With HSE06, we obtain for a ZrFe$_{4}$Si$_{2}$(001) slab (No. 136) (5.5 Å film) a workfunction of 4.50 eV.
Calculations on Si(100) contacted by Gd$_{3}$Si$_{5}$, with F segregated at the interface with r2SCAN with HSE06 band edges (remark: this method failed its lab check; 4f levels left out) yield a barrier height Φ$_{Bn}$ of 0.30 eV and a barrier height Φ$_{Bp}$ of 0.82 eV.
With r2SCAN+rVV10 with HSE06 band edges, we obtain for Cmcm ZrGe2(010) on P-4m2 InGaSb2(100) [zincblende (110)] (remark: this method failed a lab check: a barrier's change between two metals on one substrate) a barrier height Φ$_{Bn}$ of 0.0102 eV and a barrier height Φ$_{Bp}$ of 0.102 eV.
With r2SCAN+D3(BJ), we obtain for C$_{4}$H$_{20}$B$_{4}$Cl$_{2}$N$_{2}$O$_{6}$ (No. 2) (at 3 GPa) an a-axis lattice constant of 4.689 Å, a lattice constant b of 8.510 Å, a cell parameter along the c axis of 8.672 Å, a density of 1.692 g/cm³ and an avg. NN distance r$_{NN}$ of 1.149 Å.
Calculations on holes in Ge2O3 (R-3) with HSE06+SOC yield a peak thermoelectric power factor per relaxation time at room temperature of 3.4 ×10¹⁰ W/(m K² s), a peak thermoelectric power factor per relaxation time at 600 K of 12 ×10¹⁰ W/(m K² s) and a peak thermoelectric power factor per relaxation time at 900 K of 28 ×10¹⁰ W/(m K² s).
Calculations on NdCoZn$_{4}$ (No. 187) with r2SCAN+DMFT at 600 K with a fixed double counting, paramagnetic (remark: 4f levels left out; 4f moments left out) yield a PM-state E$_{gap}$ (DMFT) of 0.0 eV, an effective mass enhancement from dynamical mean-field theory of 1.30, a DMFT electronic specific heat coefficient per formula unit of 12.4 mJ/(mol K²), a highest DMFT-calculated instantaneous local moment along the quantization axis of 1.38 Bohr magnetons and a largest screened local moment along one axis from paramagnetic DMFT of 0.34 Bohr magnetons.
Calculations on Cs2Cd3Te4 (Ibam) with r²SCAN yield a volume per atom of 39.5 Å³/atom. Measurements on it find a volume of 37.08 Å³/atom (diffraction).
With r²SCAN, we obtain for Nb$_{5}$Te$_{4}$ (No. 87) (-0.5% biaxial strain in the (001) plane) a density of electronic states g(E) within roughly 0.2 eV on either side of the Fermi level of 0.581 states/eV per atom, a strain energy per atom of 0.652 meV per atom and a ⟨σ$_{∥}$⟩ (tension positive) of -0.810 GPa.